Calculated properties

compound  symmetry  system  method  remark  result  measured
orthorhombic KCuUSe3  Cmcm  -  r²SCAN+rVV10  -  crystallographic density D_x 6.14 g/cc; energy above the convex hull of competing phases -50 meV/atom; cohesive energy 4.51 eV per atom  -
orthorhombic BaZrAu2Ga2  Amm2  -  r2SCAN meta-GGA  -  lattice constant a 7.887 Å; b 4.495 Å; unit cell dimension c 7.802 Å; crystallographic density D_x 9.149 g/cc; average nearest-neighbor distance ⟨d_NN⟩ 2.817 Å; average nearest-neighbor distance around Zr (CN = 12) 2.977 Å  -
trigonal cerium(III) oxide  P-3m1  -  r²SCAN+U  -  Ce c-axis RMS displacement at 298 K 0.074 Å; rms displacement of Ce perpendicular to c at 298 K 0.077 Å; O c-axis RMS displacement at 298 K 0.100 Å; rms displacement of O perpendicular to c at 298 K 0.098 Å  -
TaNb2B2  P4/mbm  -  r2SCAN meta-GGA  -  density of states at the Fermi level with spin-orbit coupling 0.26 per eV per atom; cohesive energy with SOC 7.25 eV per atom  -
monoclinic zirconia  P2_1/c  complex formed by a Cl substitutional on O and a Ga substitutional on Zr (ClO–GaZr)  r2SCAN meta-GGA  -  metastable transition level ε(2+/+) measured from the VBM -0.03 eV; metastable transition level ε(+/0) measured from the VBM 0.00 eV; metastable transition level ε(0/-) measured from the VBM 4.23 eV; metastable transition level ε(-/2-) measured from the VBM 4.18 eV  -
Hf2PtAl3  P63/mmc  -  r2SCAN meta-GGA  -  avg. Bader charge (Hf) 1.14 e; avg. Bader charge (Pt) -3.91 e; avg. Bader charge (Al) 0.55 e  -
Zn3BeSe4  P-43m  Zn vacancy  r²SCAN with HSE06 band edges  further charges may be stable  transition level ε(2+/0) measured from the VBM 0.19 eV; transition level ε(2+/0) measured down from the CBM 2.80 eV; transition level ε(-/2-) measured from the VBM 1.12 eV; transition level ε(-/2-) measured down from the CBM 1.86 eV  -
HfSeH2  I4mm  -  DFT (PBEsol)  -  elastic stiffness coefficient c33 153.7 GPa; elastic stiffness coefficient c44 65.84 GPa; polycrystalline Poisson's ratio ν (Hill average) 0.218; longitudinal wave speed c_L in a polycrystal 4.655 km s⁻¹; isotropic aggregate V_S 2.796 km s⁻¹; elastic-constant Debye temperature T_D 396.9 K  -
monoclinic Tl4InBr7  C2/m  -  r²SCAN+rVV10  -  nearest-neighbour In–Br distance 2.62 Å; nearest-neighbour Tl–Br distance 3.16 Å  -
rhombohedral La6SbBr8(0001) surface  R-3  -  r²SCAN+rVV10  -  surface formation energy 0.11 J m⁻²  -
CsPbTaO4  P21/m  -  r²SCAN+rVV10  -  electric field gradient (EFG) V_zz at tantalum nuclei 10.8 ×10²¹ V/m²; quadrupole asymmetry parameter for tantalum 0.42; absolute value of the nuclear quadrupole coupling constant of tantalum 825 MHz; max. NQR freq. (Ta) 173 MHz  -
monoclinic Fr4CoO4  C2/m  -  r²SCAN+U+rVV10  -  absolute value of the nuclear quadrupole coupling constant of oxygen 5.21 MHz; max. NQR freq. (O) 1.45 MHz  -
CoPt6Sn  P4/mmm  +2% biaxial strain in the (001) plane  r2SCAN meta-GGA  -  net magnetic moment μ 0.47 μB per atom  -
amorphous InGaZnO4  -  C in an interstitial position (C_i), averaged over sites, E_F = E_VBM, μ_C = E(graphite) per atom  r2SCAN meta-GGA  the same calculation in HSE06 failed its lab check; a learned potential made the glass; only 3 of 6 sites gave a value  formation energy in charge state -1 5.96 eV; formation energy in charge state -3 11.51 eV  -
rhombohedral TiW2Mo4Al  R3m  -  DFT (PBEsol)  -  mean atomic volume 15.3 Å^3/atom  -
orthorhombic Sr2SiSe4  Ama2  -  r²SCAN+rVV10  -  heat of formation -1.60 eV per atom  -
FeCo2Si  P4/mmm  -  DFT (PBEsol)  -  elastic stiffness coefficient c12 90.49 GPa; elastic stiffness coefficient c13 207.0 GPa; elastic stiffness coefficient c33 292.9 GPa; elastic stiffness coefficient c44 151.0 GPa; maximum site-projected spin moment 2.646 μ_B; MAE (positive for easy axis) -0.035 meV/atom  FeCo2Si (L2_1 full Heusler, Fm-3m): ordered moment 2.6 μB (for Fe, 300 K, XMCD at L2)
cubic quadruple perovskite SrMn7O12  -  -  r²SCAN+U  -  electronic DOS at the Fermi energy 0.12 per eV per atom  -
orthorhombic Ba2Sc2O5  Pbam  -  DFT (PBEsol)  -  median optical excitation energy 7.859 eV  -
rhombohedral MgZn2IrO6  R3  -  r²SCAN and HSE06  signs depend on the cell's orientation  piezoelectric modulus e11 -0.67 C/m²; piezoelectric modulus e14 0.03 C/m²; piezoelectric modulus e15 0.16 C/m²; piezoelectric modulus e22 -0.37 C/m²; piezoelectric modulus e31 0.42 C/m²; piezoelectric modulus e33 -0.70 C/m²  -
tetragonal TaPd(110) surface  P4/nmm  7.0 Å slab  MGGAC  -  electronic density of states near the Fermi level (within about 0.2 eV) 0.688 states/eV per atom  -
wurtzite beryllium oxide  -  migration of the N_O–V_O pair, q = -1  r2SCAN meta-GGA  only the highest hops were relaxed with spin polarisation  maximum E_saddle among steps that move the dopant 5.14 eV  -
monoclinic Ni5O6  C2/m  -  r²SCAN+U shifted to the HSE06 gap  -  n_∞ 2.67; clamped-ion dielectric permittivity ε(∞) 7.14; 589 nm refractive index 3.50; zero-frequency electronic birefringence Δn(0) 0.534; birefringence at 589 nm 1.615; direct optical absorption onset E_onset at 1 μm⁻¹ 1.94 eV  -
La4Ni5Cu2  P2/m  -  r2SCAN meta-GGA  -  elastic tensor component C46 2.8 GPa  -
orthorhombic Cd2RhO4  Pbam  -  r2SCAN meta-GGA  -  saturation magnetization 0.14 T; P(E_F) -100 %  -
monoclinic Mg2HfO4  C2/m  under biaxial strain of -0.75% in the (100) plane  DFT (PBEsol)  -  ε_s 13.4  -
AlTe2  P63mc  -  r²SCAN+D4  -  net magnetic moment μ 0.00 μB per atom  -
tetragonal Ca5Zn4Ga(101) surface  P4/mmm  14.2 Å slab  r2SCAN meta-GGA  -  work function φ 3.20 eV  -
orthorhombic Ca6Al2Bi  Immm  -  r2SCAN meta-GGA  -  ħω_p 1.88 eV; √⟨v_F²⟩ 2.70 ×10⁵ m/s; ρλ 42.0 ×10⁻¹⁶ Ω m²; minimum plasma energy ħω_p 1.44 eV; largest principal plasma frequency 2.34 eV; best-axis ρλ 30.7 ×10⁻¹⁶ Ω m²  -
orthorhombic Sn2Se3Te  Pmn2_1  two-dimensional crystal, 2-layer stack  BEEF-vdW  doubtful  surface ionization potential 5.52 eV  -
hexagonal HfZrNi4Ga2  P-6m2  -  r2SCAN meta-GGA  -  interband ε_2 averaged over 800–2500 nm 23  -
rhombohedral Cu2Ti3Nb(PO4)6  R3  -  r²SCAN+U  -  density of states effective mass for electrons 16 m_e; conduction-band effective DOS at 300 K 1.5e+21 per cm³; energy distance to the next-lowest conduction band with the same spin orientation 0.01 eV; separation between the spin-up and spin-down conduction band minima 0.02 eV; hole DOS mass m_dh 12 m_e; valence-band effective DOS at 300 K 1e+21 per cm³  -